Simulation summary

zinc blende cadmium(II) telluride (ε$_{biax}$ = -1% in the (110) plane) was studied in DFT (PBEsol), where its electron effective mass equals 0.05 m0. As measured, unstrained CdTe (F-43m) has an electron mass of 0.11 m_e (density-of-states). wurtzite aluminium nitride ((0001) biaxial strain, ε$_∥$ = +2%, ε$_⊥$ = 0) was studied in DFT (PBEsol), where its electron effective mass equals 0.28 m0. Within GFN1-xTB (tight binding), gamma-copper monoiodide (F$\bar{4}$3m) is found to have an electron effective mass of 0.16 m0. Measurements on it find an electron mass of 0.3 m_e (γ, zincblende). half-Heusler TiNiSn (F-43m) (at 5 GPa) was studied in DFT (r2SCAN), where its electron effective mass equals 0.75 m0. Experimentally, TiNiSn (half-Heusler, F-43m) has an electron mass of 1.9 m_e (polycrystal, 1.3e+19 carriers per cm³, 298 K, density-of-states, derived from Seebeck coefficient and carrier density, minor Ti6Sn5 and Sn phases, Seebeck and Hall). ferroelectric lithium metaniobate (R3c) (under 8 GPa pressure) was studied in AM05, where its electron effective mass equals 1.04 m0. Within DFT (r2SCAN), YGaO$_3$ (R$\bar{3}$c) is found to have an electron effective mass of 0.51 m0. ZrPt$_3$S$_4$Se$_4$ (P2/m) was studied in DFT (r2SCAN) (remark: doubtful: the gap is so narrow that the bands may be inverted), where its electron effective mass equals 0.33 m0. Within DFT (PBE), pyrochlore lead pyrotantalate (under 6 GPa pressure) is found to have an electron effective mass of 0.99 m0. Within PBEsol+D3(BJ), tripotassium phosphide (Fm$\bar{3}$m) is found to have an electron effective mass of 0.15 m0. Ga$_3$Al$_2$P$_3$S$_3$ (Pmm2) was studied in DFT (r2SCAN), where its electron effective mass equals 0.51 m0. Within DFT (r2SCAN), α-quartz beryllium difluoride (P3$_1$21) is found to have an electron effective mass of 0.65 m0. MgBe$_2$As$_2$ (P$\bar{3}$m1) was studied in DFT (r2SCAN), where its electron effective mass equals 0.31 m0. Within DFT (PBEsol), MgAl2O4 spinel (Fd-3m) (-1.5% biaxial strain in the (001) plane) is found to have an electron effective mass of 0.38 m0. α-rhombohedral elemental boron (ε$_{biax}$ = -2% in the (0001) plane) was studied in r²SCAN+rVV10 (remark: doubtful), where its electron effective mass equals 0.64 m0. As measured, unstrained B (β-rhombohedral, R-3m) has an electron mass of 4.5 m_e. Within r²SCAN+rVV10, antimony sulfochloride (Pnma) is found to have an electron effective mass of 0.65 m0. Within DFT (PBE), LaSi2NbO8 (I-4m2) (+2.4% biaxial strain in the (100) plane) (remark: doubtful: the k-points may have missed a band edge, or a crossing of bands) is found to have an electron effective mass of 2.63 m0. Within DFT (PBE), ZrSiC2 (R3m) is found to have an electron effective mass of 0.50 m0. half-Heusler lithium zinc phosphide (under 4 GPa pressure) was studied in DFT (PBEsol), where its electron effective mass equals 0.31 m0. Li$_2$PdO$_2$ (Immm) (-0.75% uniaxial strain parallel to [010]) was studied in DFT (PBEsol), where its electron effective mass equals 0.83 m0. Within DFT (r2SCAN), wurtzite zinc monosulfide (P6$_3$mc) (ε$_{biax}$ = -2% in the (0001) plane) is found to have an electron effective mass of 0.20 m0. In the lab, unstrained ZnS (P63mc) shows an electron mass of 0.28 m_e (experimental value quoted from Madelung's 1992 compilation). Within DFT (PBEsol), zinc-blende BeSe (F-43m) is found to have an electron effective mass of 0.34 m0. Within GFN1-xTB (tight binding), ordered W$_{0.25}$Mo$_{0.75}$S$_2$ (P$\bar{6}$m2) (-0.75% uniaxial strain parallel to [11$\bar{2}$0]) is found to have an electron effective mass of 0.92 m0. YAlN$_2$ (P3m1) was studied in DFT (PBE), where its electron effective mass equals 0.24 m0. antifluorite Rb2Se (Fm-3m) was studied in DFT (PBE), where its electron effective mass equals 0.32 m0. Within DFT (LDA), TiNiGe half-Heusler is found to have an electron effective mass of 0.88 m0. AlB2N3 (I-4m2) (+0.8% biaxial strain in the (001) plane) was studied in MS2 (remark: doubtful), where its electron effective mass equals 0.38 m0. rock salt rubidium iodide (under 2 GPa pressure) was studied in DFT (LDA), where its electron effective mass equals 0.28 m0. In the lab, RbI (Fm-3m) at ambient pressure shows an electron mass of 0.365 mₑ (the bare band mass, the polaron's being 0.72). B3 beryllium telluride was studied in DFT (r2SCAN), where its electron effective mass equals 0.36 m0. Within r²SCAN+D4, tetragonal CsAuI$_3$ perovskite (I4/mmm) is found to have an electron effective mass of 0.15 m0. Within mBJ, HfOS (P213) is found to have an electron effective mass of 1.07 m0. C (Fd-3m) (+0.8% uniaxial strain along [001]) was studied in DFT (PBEsol), where its electron effective mass equals 0.39 m0. In the lab, unstrained C (diamond, Fd-3m) shows an electron mass of 0.386 m_e (single crystal, conductivity, time-resolved cyclotron resonance). Within DFT (LDA), In2GaN3 (P-3m1) (on the lattice of Sc2GaN3) is found to have an electron effective mass of 0.24 m0.